Computed values

Within GGA-PBEsol, cubic WPdSi (#216) is found to have a calculated band gap of 0.00 eV.
tetragonal Ra$_{3}$Ag$_{2}$O$_{4}$Br$_{2}$ (#139) was studied in rev-vdW-DF2, where its calculated band gap equals 0.00 eV.
Within HSE06, rhombohedral Li$_{4}$AlH$_{3}$O$_{2}$ (#166) is found to have a calculated band gap of 5.47 eV.
Within GGA-PBE, monoclinic Zr$_{4}$Al$_{2}$SbP (#6) (+3% (001) biaxial strain) is found to have a calculated band gap of 0.00 eV.
cubic CoPtAgAl (#216) (lattice fixed to that of RuPtAgAl) was studied in GGA-PBEsol, where its calculated band gap equals 0.00 eV.
triclinic Ba$_{5}$(S$_{3}$)(HF$_{2}$)$_{2}$F$_{6}$ (#1) (start: HSE06) was studied in GW (G₀W₀@HSE06), where its calculated band gap equals 4.41 eV.
tetragonal calcium hydride fluoride (#131) was studied in r2SCAN+rVV10, where its calculated band gap equals 3.34 eV.
Within r²SCAN, tetragonal YZn$_{2}$Ge$_{2}$ (#139) is found to have a calculated band gap of 0.00 eV.
Within LDA, orthorhombic Hg$_{2}$CdTe$_{3}$ (#44) is found to have a calculated band gap of 0.00 eV.
CeThO4 (R-3m) was studied in HSE06, where its calculated band gap equals 3.53 eV.
Within GW (G₀W₀@PBEsol), marcasite-type RuAs2 (Pnnm) (+2% biaxial strain in the (001) plane, other dimensions held) is found to have a calculated band gap of 0.74 eV. In the lab, unstrained RuAs2 (Pnnm) shows an optical gap of 0.8 eV (300 K, direct, approximate).
hexagonal silicon carbide (#187) (-1.5% (0001) biaxial strain) was studied in rev-vdW-DF2, where its calculated band gap equals 1.75 eV. Experimentally, unstrained SiC (4H, P63mc) has a band gap of 3.25 eV (298 K).
tetragonal Eu$_{2}$CdZn (#123) was studied in r²SCAN, where its calculated band gap equals 0.00 eV.
tetragonal MgZnTe$_{2}$ (#115) (+1% (001) biaxial strain) was studied in HSE06, where its calculated band gap equals 2.42 eV.
Within r²SCAN, tetragonal Ba$_{2}$PbZrO$_{6}$ (#127) is found to have a calculated band gap of 1.22 eV.
zinc-blende cadmium sulphide (#216) was studied in GW (G₀W₀@PBE), where its calculated band gap equals 1.93 eV. As measured, it has a band gap of 2.5 eV (β, zincblende).
tetragonal InNbO$_{3}$ (#109) was studied in r²SCAN, where its calculated band gap equals 0.16 eV.
Within HSE06, orthorhombic copper iodide (#63) is found to have a calculated band gap of 2.21 eV. Experimentally, CuI (F-43m) has a band gap of 2.95 eV.
tetragonal B$_{2}$NP (#115) (-0.5% uniaxial strain parallel to [001]) was studied in GGA-PBE, where its calculated band gap equals 0.50 eV.
Within HSE06, zircon-type thorium silicate is found to have a calculated band gap of 6.99 eV.
Within r²SCAN, Hg7Te6I2 (Imm2) is found to have a calculated band gap of 0.81 eV.
Within HSE06, RbCdF3 (I4/mcm) is found to have a calculated band gap of 5.28 eV.
Within GGA-PBE, tetragonal CaCuN (#131) is found to have a calculated band gap of 0.33 eV.
monoclinic Li$_{2}$ScTa$_{2}$N$_{5}$ (#12) was studied in r²SCAN, where its calculated band gap equals 0.66 eV.